First-principles data

## RaCd2Bi2 (P-3m1)
MGGAC results
remark: doubtful: so small a gap may close between the k-points
calculated energy gap: 0.07 eV

## SrTaNO2 (Ima2), -4.5% biaxial strain in the (001) plane, other dimensions held
CAM-B3LYP results
calculated energy gap: 4.75 eV
observed: unstrained SrTaNO2 (alloy, I4/mcm): band gap 2.11 eV

## monoclinic SbP9 (P21/m, No. 11)
r²SCAN+rVV10 results
calculated energy gap: 1.16 eV

## Mg2CdHgTe4 (P3m1), +2% biaxial strain in the (0001) plane
TASK results
calculated energy gap: 1.19 eV

## tetragonal VAg2LiS4 (I-42m, No. 121)
HSE06 results
calculated energy gap: 1.15 eV

## Sr4Sb2O (I4mm), -1.2% biaxial strain in the (001) plane
HSE06 results
calculated energy gap: 1.57 eV

## trigonal GeZr2C3 (P3m1, No. 156)
B3PW91 results
calculated energy gap: 1.71 eV

## GeSb2Se4 (R-3m)
PBE0 results
calculated energy gap: 0.98 eV